According to DFT-r2SCAN, MgZn3Hg2Te6 (C2) (+1.6% biaxial strain in the (001) plane) has a theoretical energy gap of 0.95 eV.
At the DFT-HSE06 level, CdSnO3 (R3c) shows a theoretical energy gap of 2.50 eV. As measured, CdSnO3 (Pnma) has a band gap of 3.0 eV (powder).
According to r2SCAN+rVV10, C18H13Cl2NO3 (P-1) has a theoretical energy gap of 2.92 eV.
According to DFT-HSE06, Y2SeI2 (R-3m) has a theoretical energy gap of 0.00 eV.
According to DFT-HSE06, GdVOSe2 (C2/m) has a theoretical energy gap of 0.58 eV.
At the GW (G₀W₀@r2SCAN) level, ordered Mg0.125Cd0.875S (P3m1) shows a theoretical energy gap of 2.54 eV.
According to GW (G₀W₀@HSE06), LiZrRhSn (F-43m) ((001) in-plane biaxial strain of -1.5%) has a theoretical energy gap of 1.78 eV.
At the DFT-r2SCAN level, Ti2Tc2NiPdAl2 (P-4m2) (1/1 superlattice) shows a theoretical energy gap of 0.00 eV.
According to rev-vdW-DF2, Ti2WP2 (P4/mbm) has a theoretical energy gap of 0.00 eV.
According to r2SCAN+rVV10, HfFeAs2 (P4/nmm) has a theoretical energy gap of 0.00 eV.
At the r2SCAN+U level, AgNiF4 (P21/c) shows a theoretical energy gap of 0.76 eV.
According to DFT-HSE06, Ti4GeN2S (P-6m2) has a theoretical energy gap of 0.00 eV.
According to DFT-HSE06, KAl3(SO4)2(OH)6 (R-3m) has a theoretical energy gap of 7.77 eV.
At the DFT-HSE06 level, Li2PbUSe4 (P2/m) shows a theoretical energy gap of 1.72 eV.
According to DFT-HSE06, NaLaPo2 (R-3m) has a theoretical energy gap of 1.72 eV.
According to DD-r2SCANH with spin-orbit coupling, Cs2Ag2TiS4 (P42/mcm) (after r2SCAN+rVV10 structural relaxation) has a theoretical energy gap of 3.02 eV. As measured, it has a band gap of 2.44 eV (optical absorption).